{"compound": "Ag3 Au4 Mg1 Pr2", "space_group": "R-3m", "method": "a learned potential, quasi-harmonic to first order, at constant pressure, on a structure that the potential relaxed and DFT didn't", "molar heat capacity Cp at 300 K using a machine-learning force field [J/(mol K)]": 251}
{"compound": "CuPt-type InGaAs2", "method": "PET-OMAD-S (machine-learned potential)", "absolute entropy at 298.15 K [J/(mol K)]": 146.92}
{"compound": "Cl3 Li4 Nb1 S2", "space_group": "P-6m2", "method": "PBEsol, harmonic", "ω_upper/ω_lower for the first phonon band gap (PBEsol, 1 if none)": 1, "phonon zero-point energy (ZPE) with the PBEsol functional [meV per atom]": 44.8, "vibrational contribution to the entropy at T = 298 K from DFT-PBEsol [J/(mol K)]": 246, "isochoric heat capacity at T = 298 K from harmonic lattice dynamics (DFT-PBEsol) [J/(mol K)]": 221}
{"compound": "Ac2 Al1 Fe1 O6", "space_group": "Fm-3m", "method": "r2SCAN+U, quasi-harmonic to first order, at constant pressure, with the electrons' part, if any", "Cp(300 K) from r2SCAN+U [J/(mol K)]": 204}
{"compound": "In2 N1 P1", "space_group": "R3m", "method": "PET-OMAD-S (machine-learned potential)", "lowest zone-center optical phonon frequency (negative if imaginary) [cm-1]": 62.98, "directionally averaged linear coefficient of thermal expansion (CTE) at 300 K [ppm/°C]": 4.663, "linear thermal expansivity normal to the c-axis at 300 K [ppm/°C]": 7.362, "αc at 300 K [ppm/°C]": -0.734, "Grüneisen γ(300 K)": 0.671, "heat capacity Cp at 300 K [J/(mol K)]": 86.44}
{"compound": "Ho1 In1 Mg1", "space_group": "P-62m", "method": "a learned potential, quasi-harmonic to first order, at constant pressure, on a structure that the potential relaxed and DFT didn't", "molar heat capacity Cp at 300 K using a machine-learning force field [J/(mol K)]": 72.9}
{"compound": "Ba1 F4 Pb1", "space_group": "R-3m", "method": "r2SCAN, harmonic, at constant volume", "constant-volume heat capacity at 298 K (r2SCAN, harmonic approximation) [J/(mol K)]": 140.4}
{"compound": "chalcopyrite magnesium germanium diphosphide (MgGeP2)", "method": "DFT-PBEsol", "lowest zone-center optical phonon frequency (negative if imaginary) [cm-1]": 98.63, "directionally averaged linear coefficient of thermal expansion (CTE) at 300 K [ppm/°C]": 2.979, "Grüneisen γ(300 K)": 0.372, "heat capacity Cp at 300 K [J/(mol K)]": 87.32, "absolute entropy at 298.15 K [J/(mol K)]": 105.44}
{"compound": "CsCl-type RhIn", "space_group": "Pm-3m", "method": "DFT-PBEsol", "directionally averaged linear coefficient of thermal expansion (CTE) at 300 K [ppm/°C]": 11.24, "Grüneisen γ(300 K)": 2.370, "heat capacity Cp at 300 K [J/(mol K)]": 49.82, "absolute entropy at 298.15 K [J/(mol K)]": 74.40}
{"compound": "thorium monoselenide (ThSe)", "space_group": "P4/nmm", "system": "at: M", "method": "r2SCAN+rVV10, harmonic", "r2SCAN first phonon gap ω_top/ω_bottom (no gap = 1)": 1.65, "E_ZPE (r2SCAN) [meV per atom]": 23.8, "phonon entropy at 298 K calculated with r2SCAN [J/(mol K)]": 81.4, "DFT-r2SCAN lowest phonon wavenumber at q = M (negative for an imaginary mode) [cm-1]": 45}
{"compound": "In1 N3 Sc2", "space_group": "P3m1", "method": "DFT-PBEsol", "lowest zone-center optical phonon frequency (negative if imaginary) [cm-1]": 83.52, "directionally averaged linear coefficient of thermal expansion (CTE) at 300 K [ppm/°C]": 3.348, "Grüneisen γ(300 K)": 0.671, "heat capacity Cp at 300 K [J/(mol K)]": 114.18, "absolute entropy at 298.15 K [J/(mol K)]": 112.92}
{"compound": "B2 IrAl", "space_group": "Pm-3m", "method": "DFT-PBE", "directionally averaged linear coefficient of thermal expansion (CTE) at 300 K [ppm/°C]": 8.436, "Grüneisen γ(300 K)": 2.124, "heat capacity Cp at 300 K [J/(mol K)]": 46.00, "absolute entropy at 298.15 K [J/(mol K)]": 56.80}
{"compound": "hexagonal gallium(III) nitride (GaN)", "method": "DFT-PBEsol", "directionally averaged linear coefficient of thermal expansion (CTE) at 300 K [ppm/°C]": 3.734, "Grüneisen γ(300 K)": 0.813, "heat capacity Cp at 300 K [J/(mol K)]": 35.64, "absolute entropy at 298.15 K [J/(mol K)]": 33.00, "lab value": "linear thermal expansion coefficient 5.6 10⁻⁶/K (2H), heat capacity 35.4 J/(mol K) (single crystal, 298 K, DSC), standard entropy 36.5 J/(mol K) (powder, 298 K, heat-capacity calorimetry)"}
{"compound": "Cu1 Mn1 Ni1 O6 Tm1", "space_group": "R3", "method": "PBEsol, harmonic", "remark": "relaxed again to a c axis 9% longer than its try's", "ω_upper/ω_lower for the first phonon band gap (PBEsol, 1 if none)": 1.02, "phonon zero-point energy (ZPE) with the PBEsol functional [meV per atom]": 66.9, "vibrational contribution to the entropy at T = 298 K from DFT-PBEsol [J/(mol K)]": 192}
{"compound": "Cd3 Se4 Sn1", "space_group": "P4/mmm", "method": "DFT-PBEsol", "absolute entropy at 298.15 K [J/(mol K)]": 362.56}
{"compound": "Mg2 Se1 Te1", "space_group": "Cm", "method": "PET-OMAD-S (machine-learned potential)", "directionally averaged linear coefficient of thermal expansion (CTE) at 300 K [ppm/°C]": 3.431, "Grüneisen γ(300 K)": 0.304, "heat capacity Cp at 300 K [J/(mol K)]": 93.32, "absolute entropy at 298.15 K [J/(mol K)]": 147.16}